{"formula": "PrAuPb (CaIn2 type, P63/mmc, 6 atoms per cell, X-ray powder diffraction)", "source": "lab-measured", "volume of the conventional unit cell [Å³]": 152}
{"formula": "SrTiCu4P4O17 (tetragonal square-cupola structure, P4212, Z = 2, 300 K, powder XRD)", "source": "lab-measured", "volume of the conventional unit cell [Å³]": 635}